Computed values

r2SCAN predicts that VWMo6 in Cmmm has an electrons per atom (filled shells, V 3d) of 3.8, a band centre from the Fermi level (filled shells, V 3d) of -1.95 eV, an electrons per atom (filled shells, W 5d) of 4.8, a band centre from the Fermi level (filled shells, W 5d) of -2.97 eV, an electrons per atom (filled shells, Mo 4d) of 5.2 and a band centre from the Fermi level (filled shells, Mo 4d) of -2.85 eV.
PBEsol gives Cs3Rb5S4 in Pm a mean electron mass of 0.30 electron masses.
r2SCAN+rVV10 with HSE06 band edges gives Fe on Mg's site in BaMg2Bi2 in P-3m1 (in the growth that favours it most) a formation energy with Fermi level at valence band top (charge +1) of 1.34 eV, a formation energy with Fermi level at valence band top (charge 0) of 1.56 eV and a formation energy with Fermi level at valence band top (charge -1) of 2.42 eV.
As measured, unstrained SnBr2 (Pnma) has a band gap of 3.4 eV (powder, 300 K, diffuse reflectance). evGW@r2SCAN predicts that SnBr2 in Pnma (-3% uniaxial strain parallel to [001]) has a theoretical smallest direct gap of 3.865 eV.
HSE06 predicts that Na2CaPbCl6 in R3 has a theoretical band gap of 5.3 eV.
PBEsol gives Y2ScGaC in P4/mmm a lattice constant a of 4.805 Å, a lattice constant c of 4.457 Å, a density of 4.914 g/cm³, a mean distance to the nearest neighbour of 2.508 Å and a mean distance from Y to its 2 nearest neighbours of 2.402 Å.
r2SCAN gives Sc2Mg2Zn in Cmmm a nearest neighbours (Sc–Zn) of 2.87 Å and a nearest neighbours (Mg–Mg) of 3.14 Å.
r2SCAN+rVV10 predicts that AgCd2InS4 in Cm (at 300 K) has a median free path (heat carriers) of 6.6 nm, a median speed (heat carriers) of 1.4 km/s and a median lifetime (heat carriers) of 5.2 ps.
r2SCAN predicts that Lu4Ti2MgZnN2 in I4/mmm has a density of states within about 0.2 eV of the Fermi level of 0.757 states/eV per atom.
r2SCAN gives MgHf2P3 in P-3m1 a theoretical band gap with spin-orbit coupling of 0.00 eV.
r2SCAN predicts that RuPtAs6 in C2/m has a volume of 20 Å³ per atom.
r2SCAN predicts that NaLuP2S6 in P-1 has a bulk over shear modulus of 1.81, a longitudinal sound speed of 3.74 km/s, a transverse sound speed of 2.11 km/s, a mean sound speed of 2.35 km/s, a Debye temperature of 248 K and a minimum lattice thermal conductivity of 0.56 W/(m K).